Crystal & Space group & expt. & Theory & Result \\
\hline
Tb11In6Ge4 & I4/mmm & - & r2SCAN & electron occupation of the 5d subshell per terbium atom 2.0; centre of gravity of the occupied Tb 5d states with respect to the Fermi energy -1.74 eV; electron occupation of the 5s subshell per indium atom 1.1; centre of gravity of the occupied In 5s states with respect to the Fermi energy -5.49 eV; electron occupation of the 5p subshell per indium atom 2.3; centre of gravity of the occupied In 5p states with respect to the Fermi energy -1.87 eV \\
hcp elemental gallium & P6$_{3}$/mmc & Ga (Cmcm): volume = 18.63 Å³/atom (220 K, diffraction) & r2SCAN & volume per atom 18 Å³/atom \\